First-principles data

G0W0 from r2SCAN predicts that CsLaMgTe3 (space group Cmcm) has a theoretical E_g (G0W0) of 3.09 eV.
G0W0 from r2SCAN predicts that orthorhombic strontium metasilicate (space group P2_12_12_1, no. 19) has a theoretical E_g (G0W0) of 7.87 eV.
G0W0 from r2SCAN gives orthorhombic Al2Ba6O12Te (space group Fmmm, no. 69) a theoretical E_g (G0W0) of 4.73 eV.
G0W0 from r2SCAN gives monoclinic bismuth tungstate (space group C2/m, no. 12) a theoretical E_g (G0W0) of 3.27 eV.
G0W0 from r2SCAN gives monoclinic NNbO5 (space group C2/c, no. 15) a theoretical E_g (G0W0) of 3.03 eV.
G0W0 from r2SCAN gives GeTe (space group Pnma) a theoretical E_g (G0W0) of 0.78 eV. When GeTe (distorted rock salt, R3m) is measured, the band gap is 0.6 eV.